Simulation summary

211 MAX phase Nb2AlC (shear strain of +3.6% between the [1-100] and [11-20] directions) was studied in r2SCAN, where its computed band gap equals 0.00 eV. Measurements on unstrained Nb2AlC (P63/mmc) find a band gap of 0 eV (a metal, no gap).

Within GAM, CrB-type scandium monosilicide (under uniaxial strain of -3% in the [010] direction) is found to have a computed band gap of 0.00 eV. Experimentally, unstrained ScSi (Cmcm) has a band gap of 0 eV (metallic, no gap).

Cs1 Cu1 Mg1 Te2 (space group I-4m2) was studied in r2SCAN, where its computed band gap equals 2.20 eV.

Within r2SCAN, Ba3 Ir6 K1 O19 (space group R3) is found to have a computed band gap of 0.00 eV.

Ta4MoSSe9 (space group R3m) (+2.4% biaxial strain in the (0001) plane, other dimensions held) was studied in rev-vdW-DF2, where its computed band gap equals 0.00 eV.

NaBeInCl4 (space group P21/m) was studied in HSE06, where its computed band gap equals 4.50 eV.

Al5 V2 Zn1 (space group Cmmm) was studied in r2SCAN, where its computed band gap equals 0.00 eV.

Ga1 Ge1 K1 (space group P-6m2) was studied in HSE06, where its computed band gap equals 0.48 eV.

Y3In5O12 (space group Ia-3d) was studied in G0W0 with spin-orbit coupling, where its computed band gap equals 3.89 eV.

Within OFR2, Hf1 Ir1 Ni1 (space group Cmcm) is found to have a computed band gap of 0.00 eV.

Within HSE06, Cr1 Se2 Sn1 (space group P1) is found to have a computed band gap of 1.21 eV.

Al2 As3 Ga1 (space group Cc) was studied in HSE06, where its computed band gap equals 2.08 eV.